Simulation summary

hexagonal MoO3 (P63/m, hexagonal) / r2SCAN+U+rVV10 / volume 15.0 Å³/atom; vs experiment: MoO3 (Pnma): volume 12.68 Å³/atom (293 K, diffraction)
Mn3Sn2Al (Cmmm) / r2SCAN+rVV10 (remark: not the ground state) / volume 17.0 Å³/atom
monoclinic BaSrB12O8N8 (C2, monoclinic) / HSE06 / volume 11.3 Å³/atom
YCu11Al (C2/m) / r2SCAN / volume 13.1 Å³/atom